First-principles data

| Crystal | Symmetry | experimental value | Theory | Volume per atom [A^3/atom] |
|---|---|---|---|---|
| Ca3Cu2Hg2P4 | P-3m1 | - | PET-OMAD-S (machine-learned potential) | 20 |
| tetragonal ZrAu₆Al | P4/mmm, No. 123 | - | DFT (PBEsol) | 17 |
| cubic LaAg₂In | Fm3̄m, No. 225 | volume = 22.90 Å³/atom (diffraction) | DFT (PBEsol) | 22 |
| tetragonal Pb₇SnTe₈ | P4/mmm, No. 123 | - | r2SCAN meta-GGA | 35 |
| ZrFe3 | R-3m | - | r2SCAN meta-GGA | 14 |
| orthorhombic Co₅RuAl₆ | Cmmm, No. 65 | - | vdW-DF3-opt1 | 12 |
| Bi12CoO20 | I23 | - | r2SCAN+U | 16 |
| tetragonal LiAg₄F₅ | I4, No. 79 | - | r2SCAN meta-GGA | 13 |